DFT results

compound & space group & system & functional & remark & result & experiment \\
\hline
rhombohedral LaNi$_{8}$ & R$\bar{3}$m & - & r²SCAN & - & maximum local magnetic moment 0.93 μ_B; saturation magnetisation μ_0M_s 0.41 T; spin polarization ratio at the Fermi energy (absolute value) 64 %; energy by which FM order is favored over the best competing order 18 meV per magnetic atom & - \\
cubic diamond (C) & - & 8 GPa & GW (G0W0 from LDA) & - & computed energy gap 5.68 eV & C (diamond, Fd-3m) at ambient pressure: band gap 5.47 eV (300 K) \\
NiCl2 & Pnnm & - & r²SCAN+U+rVV10 & - & total magnetic moment per atom 0.00 Bohr magnetons per atom & - \\
trigonal Li$_{2}$ZrN$_{2}$ & P$\bar{3}$m1 & -0.8% isotropic strain within the (0001) plane & HSE06@PBE & - & computed E$_{g}$^dir 3.590 eV & - \\
L12 ScPt$_{3}$ & Pm$\bar{3}$m & - & optB88-vdW & - & electronic DOS in a window of about ±0.2 eV centered on the Fermi energy 0.707 states/eV per atom & - \\
tetragonal Na$_{2}$HgO$_{2}$ & I4/mmm & -3% isotropic strain within the (001) plane & PBEsol & - & mean atomic volume 14.7 Å^3/atom & unstrained Na2HgO2 (I4/mmm): volume 15.58 Å³/atom (diffraction) \\
tetragonal NaAlSi$_{2}$O$_{6}$ & P$\bar{4}$ & - & r²SCAN & - & density 2.36 g/cm³; energy relative to the most stable decomposition products 67 meV atom⁻¹; cohesive energy of the solid 6.04 eV/atom & NaAlSi2O6 (jadeite, C2/c): density 3.34 g/cm³ (natural jade) \\
orthorhombic NaF & Cmcm & - & r²SCAN+rVV10 & - & E$_{form}$ -2.94 eV/atom & NaF (Fm-3m): formation enthalpy -575.4 kJ/mol (298 K) \\
monoclinic ZrTe$_{3}$ & P2$_{1}$/m & - & r²SCAN+rVV10 & - & exfoliation energy per unit area 23.5 meV/Å^2; E$_{exf}$ (no vdW term) 6.6 meV/Å^2 & - \\
GeSi3 & P3m1 & - & PBEsol & - & mean atomic volume 20.6 Å^3/atom & - \\
rhombohedral KPt$_{2}$Pb & R$\bar{3}$m & - & r²SCAN+rVV10 & - & density 9.64 g/cm³; energy relative to the most stable decomposition products 186 meV atom⁻¹; cohesive energy of the solid 4.14 eV/atom; N(E$_{F}$) 0.44 per eV per atom & - \\
monoclinic WMo$_{3}$S$_{4}$Se$_{4}$ & Pm & neutral missing Se atom (site 4 of 4), 24-atom supercell, elemental reference states & PBE & doubtful: it includes the strain energy of another functional's geometry & formation energy E$_{f}$ 2.41 eV & - \\